Computed values

tetragonal AlMo2V in P4_2/mmc; r2SCAN; calculated energy band gap: 0.00 eV
rhombohedral Sc2GeS in R-3m; HSE06; calculated energy band gap: 0.00 eV
rhombohedral LaFCl2 in R3m, +0.5% axial strain in the [1-100] direction; B3LYP; calculated energy band gap: 6.28 eV
rhombohedral SnY2CaO6 in R3, (10-10) in-plane biaxial strain of +4.5%; evGW0@r2SCAN; calculated energy band gap: 5.40 eV
tetragonal CuAg3La20S32 in I-4; r2SCANh; calculated energy band gap: 1.99 eV
Ba3SiO in Pm-3m; HSE06; calculated energy band gap: 0.00 eV; vs measured: Ba3SiO (orthorhombic inverse perovskite, Pnma): band gap = 0.62 eV (ceramic, 300 K, diffuse reflectance)
K3MnCl5 in I4/mcm; HSE06; calculated energy band gap: 5.66 eV
tetragonal Ru4MnBa10O20 in I4/mmm; r2SCAN+U; calculated energy band gap: 0.00 eV
matlockite-type BaFI in P4/nmm; r2SCAN0; calculated energy band gap: 6.05 eV
triclinic C22H18F4I2N2S2 in P-1; HSE06; calculated energy band gap: 3.51 eV
trigonal Al2Ni3PdHf2 in P3m1; HSE06; calculated energy band gap: 0.00 eV
monoclinic AlGa3PSb3 in Cm; r2SCAN+D3(BJ); calculated energy band gap: 0.34 eV